Simulation summary

crystal & symmetry & experiment & method & remark & compression modulus [GPa] \\
\hline
CaB$_3$O$_3$(OH)$_5$·H$_2$O & P$\bar{1}$, #2 & - & r2SCAN+rVV10 & - & 41 \\
TaW & Cm, #8 & - & DFT-r2SCAN & - & 254 \\
Li$_2$CeP$_2$ & P$\bar{3}$m1, #164 & - & DFT-r2SCAN & - & 58 \\
LiNiAl$_4$As$_2$ & R$\bar{3}$m, #166 & - & DFT-r2SCAN & - & 63 \\
BaZrTe$_3$ & Pnma, #62 & - & r2SCAN+rVV10 & - & 38 \\
Bi$_2$GeSe$_4$ & R$\bar{3}$m, #166 & - & r2SCAN+rVV10 & - & 38 \\
Hf3Zr2Si4 & P21/c & - & DFT-r2SCAN & - & 149 \\
cadmium germanium nitride & I$\bar{4}$2d, #122 & - & DFT-r2SCAN & - & 163 \\
La3Pd12Al & P4/mmm & - & DFT-r2SCAN & - & 128 \\
Pb$_3$AlF$_9$·H$_2$O & P$\bar{1}$, #2 & - & DFT-r2SCAN & - & 56 \\
K$_6$InF$_{12}$ & R$\bar{3}$, #148 & - & DFT-r2SCAN & - & 28 \\
Ta$_2$Mn$_5$AlB$_2$ & P4/mbm, #127 & - & DFT-r2SCAN & - & 190 \\
LaPd$_5$Si$_2$ & Immm, #71 & - & DFT-r2SCAN & - & 143 \\
Mo$_6$SnGe & P4/mmm, #123 & - & DFT-PBEsol & - & 236 \\
lead-tin yellow type I (Pb$_2$SnO$_4$) & P4$_2$/mbc, #135 & Pb2SnO4 (orthorhombic ambient phase, Pbam): bulk modulus 36 GPa (high-pressure powder X-ray diffraction) & DFT-r2SCAN & - & 58 \\
V$_2$Al & Fmmm, #69 & - & DFT-r2SCAN & - & 120 \\
Sc$_2$VMoC$_4$ & R$\bar{3}$m, #166 & - & DFT-r2SCAN & - & 246 \\
AgBO2 & Cc & - & MACE-MPA-0 (machine-learned potential) & doubtful: it relaxed to a cell whose proportions differ from the given one's by over 8% & 27 \\
Rh$_2$Se$_3$ & Pbcn, #60 & - & r2SCAN+rVV10 & - & 140 \\
Y$_3$Ag$_2$Al & P$\bar{3}$m1, #164 & - & PET-OMAD-S (machine-learned potential) & - & 67 \\
CrFeP$_2$ & Pmc2$_1$, #26 & - & DFT-r2SCAN & - & 148 \\
Pd$_3$Sn$_2$S$_2$ & R$\bar{3}$m, #166 & - & r2SCAN+rVV10 & - & 80 \\
Ti8O13 & P-1 & - & DFT-r2SCAN & - & 198 \\
Y3Cu2Au & P4/mmm & - & DFT-r2SCAN & - & 81 \\